Computed values

Task: estimate the GGA-PBEsol result for Sr2PtGe (R3m, #160).
Answer: volume 32.9 Å³/atom

Task: estimate the r²SCAN+U result for Sr3LaMn2Ti2O12 (P1, #1).
Answer: volume 11.7 Å³/atom

Q: What does r2SCAN meta-GGA give for BaPu2O6 (P-31m)?
A: The volume is 17.9 Å³/atom.

Task: estimate the r²SCAN+rVV10 result for Cu2Hg2SnSe5 (P21212, #18).
Answer: volume 25.1 Å³/atom

Task: estimate the GGA-PBEsol result for Hf3PbO (Cmcm).
Answer: volume 17.8 Å³/atom

Q: What does r²SCAN+rVV10 give for ZnPbGe4N2 (P-6m2, #187)?
A: The volume is 17.6 Å³/atom.

Q: What does r2SCAN meta-GGA give for Y2Pd5In (I4mm, #107)?
A: The volume is 18.4 Å³/atom.

Q: What does HSE06+D3(BJ) give for MoWS4 (P-6m2)?
A: The volume is 16.7 Å³/atom.

As measured, ScSi2 (P6/mmm) has a volume of 14.97 Å³/atom (diffraction).
Q: What does r²SCAN-L give for ScSi2 (Fm-3m, #225)?
A: The volume is 20.0 Å³/atom.

When Ni3B (Pnma) is measured, the volume is 9.48 Å³/atom (293 K, diffraction).
Task: estimate the r²SCAN+D4 result for Ni3B (Pnma, #62).
Answer: volume 9.1 Å³/atom

Q: What does HSE06 hybrid DFT give for K2Tl3InI6 (C2, #5)?
A: The volume is 45.0 Å³/atom.

Task: estimate the GGA-PBEsol result for Ga2AlInO4 (R-3m, #166) (superlattice with 1/1 periodicity).
Answer: volume 12.2 Å³/atom

Task: estimate the r2SCAN meta-GGA result for AgAlO3 (Pmma).
Answer: volume 12.5 Å³/atom

Q: What does HSEsol give for NaGdCd10O8S4 (P1)?
A: The volume is 18.4 Å³/atom.

Experiment gives PtF4 (Fdd2) a volume of 12.71 Å³/atom (293 K, diffraction).
Q: What does r²SCAN+rVV10 give for PtF4 (P2/c, #13)?
A: The volume is 13.3 Å³/atom.

Q: What does r2SCAN meta-GGA give for Pb3MgS4 (Cmmm, #65)?
A: The volume is 24.5 Å³/atom.

As measured, Al2O3 (R-3c) has a volume of 8.50 Å³/atom (diffraction).
Task: estimate the r²SCAN+rVV10 result for alpha-Al2O3 (R-3c).
Answer: volume 8.5 Å³/atom

Task: estimate the r²SCAN+U+rVV10 result for CuFeRh2O5 (P-6m2, #187).
Answer: volume 11.2 Å³/atom

Q: What does r²SCAN+rVV10 give for Rb3VTeSe3 (R3m, #160)?
A: The volume is 35.0 Å³/atom.

Task: estimate the DFT-LDA result for ordered Sn0.4375Ge0.375Si0.1875 (Pm, #6).
Answer: volume 25.8 Å³/atom

Task: estimate the HSE06 hybrid DFT result for K2ThCu2S4 (C2/m, #12) (at 1.5 gigapascals).
Answer: volume 22.6 Å³/atom

Experiment gives unstrained TiAg (P4/mmm) a volume of 17.17 Å³/atom (diffraction).
Q: What does PET-OMAD-S (machine-learned potential) give for B11 TiAg (uniaxially strained by +1.6% along [110])?
A: The volume is 16.5 Å³/atom.

Q: What does HSEsol give for SrScIr2Ga2 (P-3m1, #164)?
A: The volume is 19.8 Å³/atom.

Q: What does r2SCAN meta-GGA give for SmCrGe3 (P63/mmc, #194)?
A: The volume is 18.9 Å³/atom.